First-principles data

When Laves phase Bi2Cs is calculated with r2SCAN meta-GGA, the density is 7.81 g/cm³, the cohesive energy is 2.10 eV/atom and the states at Fermi level is 0.44 per eV per atom.
When Al2PAs (space group P-4m2) is calculated with GGA-PBE, the volume is 22.2 Å³/atom.
We ran GLLB-SC on matlockite-type BaFI (space group P4/nmm) and found that its electron effective mass is 0.45 m_e.
When trigonal Bi4SrTe4 (space group #164) is calculated with HSE06 hybrid DFT, the calculated band gap is 0.00 eV.
We ran GGA-PBEsol on tetragonal Cd2Pt2Ba (space group #139) (wavelength: 633, thickness: 10) and found that its yellowness b* is 2, its chroma C* is 2, its share of sunlight that a flat surface absorbs is 44 %, its transmittance of daylight through a film 10 nm thick is 28 %, its width of the hyperbolic range of photon energy is 0.00 eV and its contrast of the reflectance between polarisations at 633 nm is 12 points.
When trigonal Na2SO (space group #157) ((0001)-plane biaxial strain: +2%, cell clamped out of plane) is calculated with PBE0@PBE, the calculated smallest direct gap is 3.627 eV.
When RbWSbO6 (space group Ima2) is calculated with r2SCAN meta-GGA, the density is 5.93 g/cm³, the energy above competing phases is -38 meV/atom and the cohesive energy is 5.23 eV/atom.
When K2PdH3 (space group Cmcm) is calculated with r2SCAN+rVV10, from the Fermi surface, the mean plasma frequency is 2.53 eV.
When tetragonal Cu2Sr3O4Br2 (space group #139) is calculated with r2SCAN meta-GGA, the width of the clear window above the lowest plasmon is 0.00 eV, the width of the hyperbolic range of photon energy is 1.16 eV, the chroma C* is 5, the lightness L* is 36, the redness a* is 1 and the yellowness b* is 5.
We ran PBEsol+DMFT at 600 K with a fixed double counting, paramagnetic on hexagonal MnMoP (space group #189) (double counting: fixed, kelvin: 600) and found that its paramagnet's gap by DMFT is 0.0 eV, its mass enhancement by DMFT is 1.7, its electronic heat capacity coefficient γ by DMFT, per formula unit is 22.9 mJ/(mol K²), its paramagnet's largest lasting local moment along one axis by DMFT is 1.1 μB and its largest instantaneous local moment along one axis by DMFT is 2.21 μB.
When cubic PdAg3 (space group #221) is calculated with PET-OMAD-S (machine-learned potential), the shear modulus (Hill average) is 41.17 GPa, the Young's modulus (Hill average) is 111.7 GPa, the highest zone-centre vibration of the computed cell is 190.2 cm⁻¹, the energy of mixing from Ag and Pd in the Fm-3m structure is -41.01 meV/atom, the Poisson's ratio (Hill average) is 0.357 and the longitudinal speed of sound in a polycrystal is 4.076 km/s.
When tetragonal In2CdSe4 (space group #121) is calculated with HSE06+D3, the calculated least direct gap is 1.79 eV, the density is 5.68 g/cm³ and the energy above competing phases is -29 meV/atom. In experiments on In2CdSe4 (P-42m), the density is 5.54 g/cm³ (direct experimental density, not x-ray). In experiments on In2CdSe4 (α, P-42m), the smallest direct gap is 1.73 eV (absorption edge).
We ran HSE06 with spin-orbit coupling on tetragonal TiZnCu2S4 (space group #82) and found that its calculated band gap is 1.77 eV.
When CaTh2I6 (space group C2/m) is calculated with r2SCAN+rVV10, the density is 6.07 g/cm³ and the cohesive energy is 4.00 eV/atom.
We ran r2SCAN meta-GGA on tetragonal CoHf5Si4 (space group #128) and found that its volume is 17.0 Å³/atom.
We ran GGA-PBEsol on CsH2AsO4 (space group Fdd2) and found that its magnetic moment is 0.00 μB/atom.
When trigonal Si4BiAs3 (space group #164) is calculated with HSE06 hybrid DFT, the calculated band gap is 0.73 eV.
When full-Heusler VRu2Si is calculated with GGA-PBEsol, the largest atomic moment is 0.74 μB, the magnetisation is 0.00 T, the size of the spin polarisation at Fermi level is 0.0 % and the lead of parallel spins over the best other order is -13 meV per magnetic atom.
When Li2TeO4 (space group C2/c) is calculated with DFT-LDA, the magnetic moment is 0.00 μB/atom.
When AlB2-type TiB2 (space group P6/mmm) is calculated with GGA-PBEsol, the density of states within about 0.2 eV of the Fermi level is 0.126 states/eV per atom.
We ran r2SCAN meta-GGA on orthorhombic CoFeHf (space group #74) and found that its shear modulus is 79 GPa and its Young's modulus is 204 GPa.
When Rb3TbF6 (space group R3) is calculated with r2SCAN meta-GGA, the static dielectric constant is 6.8.
We ran GGA-PBE on tetragonal TaYbO (space group #129) and found that its density is 13.20 g/cm³, its energy above competing phases is 68 meV/atom, its cohesive energy is 6.14 eV/atom and its states at Fermi level is 0.68 per eV per atom.
We ran r2SCAN+rVV10 on tetragonal TaAg2KS4 (space group #121) and found that its formation energy is -0.84 eV/atom.
We ran r2SCAN+D3(BJ) on a 2D sheet of monoclinic SnHf3Se2S6 (space group #12) (2-layer slab) and found that its cleavage energy is 0.32 J/m2.
When tetragonal Al2Ca3O6 (space group #139) is calculated with r2SCAN meta-GGA, the volume is 11.5 Å³/atom. As measured, Al2Ca3O6 (Pm-3m) has a volume of 13.43 Å³/atom (diffraction).
We ran a learned potential, harmonic, on a structure that the potential relaxed and DFT didn't on rhombohedral W2SnSr4O12 (space group #148) and found that its lowest optical phonon at Γ (negative if imaginary) by a learned potential is 74 cm⁻¹, its highest phonon at Γ without the LO shift by a learned potential is 884 cm⁻¹, its lowest phonon among the waves that double the cell (negative if imaginary) by a learned potential is 25 cm⁻¹, its most imaginary phonon (negative, or 0 if there is none) by a learned potential is 0 cm⁻¹, its top of the phonon spectrum by a learned potential is 885 cm⁻¹ and its mean phonon frequency by a learned potential is 335 cm⁻¹.
When triclinic Sc3La5O12 (space group #2) is calculated with r2SCAN meta-GGA, the magnetic moment is 0.00 μB/atom.
When rhombohedral Hg2AgNaF6 (space group #146) is calculated with r2SCAN meta-GGA, the density is 7.25 g/cm³, the energy above competing phases is 31 meV/atom and the cohesive energy is 2.77 eV/atom.
We ran crystal optics for second-harmonic generation (r2SCAN+rVV10's bands, shifted to HSE06's gap) on tetragonal GaLiSi2N4 (space group #82) (wavelength: 1064) and found that its birefringence at 1064 nm is 0.013.
We ran GGA-PBEsol on tetragonal PdHf2 (space group #139) ((001) biaxial strain, ε = +1%) and found that its lattice constant a is 3.292 Å, its lattice constant c is 10.49 Å, its density is 13.53 g/cm³, its mean distance to the nearest neighbour is 2.857 Å, its shortest distance from Pd to its first shell of neighbours is 2.857 Å and its longest distance from Pd to its first shell of neighbours is 2.857 Å. Measurements on unstrained PdHf2 (I4/mmm) find a = 3.251, c = 11.061 Å (X-ray powder diffraction).
We ran r2SCAN meta-GGA on cubic Tc2NbZr (space group #225) and found that its volume is 16.7 Å³/atom.